According to r2SCAN+rVV10 shifted to the HSE06 gap, Tl$_4$TeBr$_2$ (I$\bar{4}$2d) has a calculated onset above band gap of 0.30 eV, an onset of direct absorption at 10 per μm of 2.46 eV, a direct absorption at 589 nm of 4.2 per μm and an efficiency of an ideal solar cell 0.5 μm thick by direct absorption of 22.5 %.

According to r2SCAN+rVV10 with HSE06 band edges, a hexagonal Ba$_4$Ta$_2$O$_9$ (0001)/enargite-type Cu$_3$PSe$_4$ (110) heterostructure has a valence offset (film less substrate) of -1.83 eV and a conduction offset (film less substrate) of 2.70 eV.

According to PET-OMAD-S (machine-learned potential), In$_3$SbS$_3$ (Cm) has a formation energy of -0.35 eV per atom.

According to SCAN+rVV10, Ga$_4$Mn$_2$Sc (I4/mmm) has a density of states within about 0.4 eV of the Fermi level of 0.512 states/eV per atom, a spin polarisation near the Fermi level of -13.13 % and a largest spin moment on one atom of 2.818 μB.

Experimentally, VO (Fm-3m) has a volume of 8.57 Å³/atom (diffraction). At the r2SCAN+U level, VO (Pmmn) shows a volume of 10.0 Å³ per atom.

At the r2SCAN+rVV10 level, V$_2$CrS$_6$ (P2/c) (temperature: 600 K) shows a lattice thermal conductivity (a) of 1.8 W/(m K), a lattice thermal conductivity (b) of 3.5 W/(m K) and a lattice thermal conductivity (c) of 2.0 W/(m K).

According to r2SCAN meta-GGA, LaAg4In (F-43m) has a gap slope with pressure of -7.6 meV/GPa, a calculated gap slope with log volume of 0.63 eV, a calculated least direct gap slope with log volume of -1.52 eV and a hydrostatic bulk modulus of 82.7 GPa.

According to r2SCAN shifted to the HSE06 gap, MnLi$_2$SiS$_4$ (Pna2$_1$) has a refractive index at long wavelengths of 2.06, an electronic permittivity of 4.23, a refractive index at 589 nm of 2.12, a birefringence at long wavelengths of 0.024, a birefringence at 589 nm of 0.029 and a Abbe number of 25.

At the r2SCAN meta-GGA level, La2HfO5 (C2/c) shows a rms displacement along one axis at 298 K (La) of 0.074 Å, a rms displacement along one axis at 298 K (Hf) of 0.061 Å and a rms displacement along one axis at 298 K (O) of 0.089 Å.

At the r2SCAN meta-GGA level, Ta on Zr's site next to interstitial H in monoclinic ZrO2 (P21/c) shows a binding energy (positive if they attract) (Ta_Zr(+1) + H_i(+1) → Ta_Zr–H_i(+2)) of -0.11 eV, a binding energy (positive if they attract) (Ta_Zr(+1) + H_i(-1) → Ta_Zr–H_i(0)) of 0.45 eV and a binding energy (positive if they attract) (Ta_Zr(0) + H_i(-1) → Ta_Zr–H_i(-1)) of 0.14 eV.

At the r2SCAN meta-GGA level, HoAsSe (Pnma) (temperature: 600 K) (remark: metallic, and in good metals electrons carry most of the heat; the lattice part leaves out scattering by electrons, so may be too high) shows a lattice thermal conductivity within one 100 nm grain (a) of 1.1 W/(m K), a lattice thermal conductivity within one 100 nm grain (b) of 3.2 W/(m K) and a lattice thermal conductivity within one 100 nm grain (c) of 2.8 W/(m K).

Measurements on undoped PdS (P42/m) find a band gap of 1.6 eV. At the HSE06 hybrid DFT level, an antimony atom occupying a palladium lattice site (Sb$_{Pd}$) (site 2 of 3) in vysotskite (palladium sulfide) (P4$_2$/m) (12.5% Sb doping) shows a calculated widest gap near the Fermi level of 0.317 eV and a calculated gap between filled and empty levels of 0.000 eV.

According to r2SCAN meta-GGA, PdNbTi$_3$ (C2/m) has a plasma frequency of 3.31 eV, a rms Fermi velocity of 2.47 ×10⁵ m/s, a resistivity times mean free path of 11.9 ×10⁻¹⁶ Ω m², a lowest plasma frequency of 2.22 eV, a highest plasma frequency of 4.43 eV and a resistivity times mean free path along best axis of 6.89 ×10⁻¹⁶ Ω m².

At the r2SCAN+SOC level, electron carriers in luzonite-type GaIn$_3$As$_4$ (P$\bar{4}$3m) (remark: The undoped crystal's own electrons and holes change the coefficient by 10 μV/K or more up to 10¹⁸ per cm³ at 600 K and up to 10¹⁸ at 900 K, and the second set's often at heavier doping and lower temperature too. Those values hang on the gap, and on giving electrons and holes the same relaxation time. r2SCAN usually makes a gap too narrow. HSE06 gives these bands a gap of 0.48 eV) shows a highest power factor over relaxation time (with a coefficient of at least 100 microvolt per K, 600 K) of 1.5 ×10¹⁰ W/(m K² s) and a highest power factor over relaxation time (with a coefficient of at least 100 microvolt per K, 900 K) of 3.4 ×10¹⁰ W/(m K² s).

In the lab, NiSe2 (Pnnm) shows a density of 6.73 g/cm³ (marcasite, from X-ray cell). According to r2SCAN meta-GGA, marcasite-type NiSe2 (Pnnm) has an energy above hull of 0.0 meV/atom, a cohesive energy of 3.56 eV/atom and a density of 6.42 g/cm³.

According to r2SCAN meta-GGA, GaAg$_2$La$_3$ (P$\bar{3}$m1) has a Curie Weiss temperature of 46 K.